Compound & Symmetry & System & Method & Calculated bandgap energy [eV] & observed \\
\hline
ScAlN2 & P3m1 & -1.5% uniaxial strain along [11-20] & DD-PBE0 & 4.44 & - \\
(NH$_4$)$_2$Mn(SO$_4$)F$_3$ & P2$_1$/c & - & HSE06 & 3.85 & - \\
Ca2La4Ge2ON & I4/mmm & - & HSE06 & 0.00 & - \\
Ca$_3$BN$_3$ & P4/mmm & - & HSE06 & 1.33 & - \\
La$_2$CoRuSi$_2$ & P$\bar{4}$m2 & - & r2SCAN & 0.00 & - \\
Hf$_2$SnS$_5$Se & P3m1 & -1.5% equibiaxial strain in (0001) & r2SCANh & 1.17 & - \\
ordered Hg$_{0.5}$Zn$_{0.5}$Se$_{0.5}$Te$_{0.5}$ & R3m & - & B3LYP+SOC & 0.42 & - \\
Cs$_7$TlSbTe$_4$F$_{23}$ & P1 & - & r2SCAN+rVV10 & 2.11 & - \\
CsPbCO$_3$F & P$\bar{6}$m2 & - & HSEsol & 4.62 & band gap 4.15 eV \\
Ta$_4$Mo$_3$ & C2/m & (100) surface plane, 10.1 Å thick & HSE06 & 0.00 & - \\
KSi$_2$O$_4$(OH) & C2/m & - & HSE06 & 6.63 & - \\
Pb$_2$Zn$_3$S$_5$ & R3m & P = 3 GPa & HSE06 & 1.15 & - \\